Simulation summary

With r2SCAN+D3(BJ), we obtain for ZrS2I2 (space group P-1) an E_f of -1.3 eV per atom.
With r2SCAN, we obtain for NiIn4Cu2 (space group I4/mmm) an E_f of 0.0 eV per atom.
Calculations on Mg4VO5 (space group I4/m) with r2SCAN+U yield an E_f of -2.9 eV per atom.
Calculations on CsRbSn2O3 (cesium rubidium tin oxide) (space group C2) with PBEsol yield an E_f of -1.5 eV per atom.
Calculations on BaGaSn intermetallic (space group P-6m2) with r2SCAN yield an E_f of -0.6 eV per atom.
With LAK, we obtain for marcasite-type FeSe2 (space group Pnnm) an E_f of -0.2 eV per atom. In experiments on it, the formation enthalpy is -109 kJ/mol (at 298 K).
Calculations on K2PdAs2 (space group Cmcm) with r2SCAN+rVV10 yield an E_f of -0.6 eV per atom.
With rVV10, we obtain for InGaSSe (space group R3m) an E_f of -0.6 eV per atom.
Calculations on Ta4CoSi (tantalum cobalt silicide) (space group I422) with r2SCAN yield an E_f of -0.4 eV per atom.
Calculations on Ba3La2PuTe6 (space group C2/m) with r2SCAN+rVV10 yield an E_f of -1.9 eV per atom.
Calculations on RaMnPF (space group P4/nmm) with r2SCAN yield an E_f of -2.2 eV per atom.
Calculations on NiAlAsSe (space group P3m1) with r2SCAN+rVV10 yield an E_f of -0.5 eV per atom.
With r2SCAN+rVV10, we obtain for BeGe2P2 (space group I-4m2) an E_f of -0.2 eV per atom.
With r2SCAN, we obtain for ZnGa2O4 (zinc gallium oxide) (space group R-3) an E_f of -2.0 eV per atom.
With r2SCAN, we obtain for LuFe2Si2 (lutetium iron silicide) (space group I4/mmm) an E_f of -0.6 eV per atom.
With r2SCAN+rVV10, we obtain for sinoite (Si2ON2) an E_f of -1.9 eV per atom. When Si2ON2 (Cmc21) is measured, the formation enthalpy is -925 kJ/mol, or -1.917 eV/atom (sinoite, 298.15 K).
With r2SCAN+U, we obtain for Zn11Mn6Fe6O32 (zinc manganese iron oxide) (space group R32) an E_f of -1.8 eV per atom.
With HSE06, we obtain for ZrCl4 (zirconium chloride) (space group P2/c) an E_f of -2.0 eV per atom. As measured, it has a formation enthalpy of -231.9 kcal/mol (298 K).
Calculations on Pu2AsON (space group P3m1) with r2SCAN yield an E_f of -2.1 eV per atom.
With PBEsol, we obtain for BaTeH6 (space group C2) an E_f of 0.1 eV per atom.
Calculations on Ti4Ir3 intermetallic (space group I4/mmm) with r2SCAN yield an E_f of -0.8 eV per atom.
Calculations on Hf4C2AsS (space group P-6m2) with PBEsol yield an E_f of -1.3 eV per atom.
Calculations on CsNpZrTe5 (cesium neptunium zirconium telluride) (space group Pmma) with r2SCAN+rVV10 yield an E_f of -1.1 eV per atom.
With r2SCAN+U, we obtain for MnFeScRhO6 (space group P3m1) an E_f of -2.1 eV per atom.
With HSE06, we obtain for Zr2PbP (zirconium lead phosphide) (space group P63/mmc) (remark: doubtful: it includes the strain energy of another functional's geometry) an E_f of -1.0 eV per atom.
Calculations on Y2Ni16Al intermetallic (space group R3m) with r2SCAN yield an E_f of -0.2 eV per atom.
With vdW-DF-cx, we obtain for YHfB4 (yttrium hafnium boride) (space group Immm) (remark: doubtful: it includes the strain energy of another functional's geometry) an E_f of -0.9 eV per atom.
With PBEsol, we obtain for GaB3N3P (space group Amm2) an E_f of -0.4 eV per atom.
Calculations on seligmannite PbCuAsS3 with HSE06, corrected for spin-orbit coupling yield an E_f of -0.3 eV per atom.
Calculations on LaMgPd (space group P-62m) with r2SCAN+rVV10 yield an E_f of -0.6 eV per atom.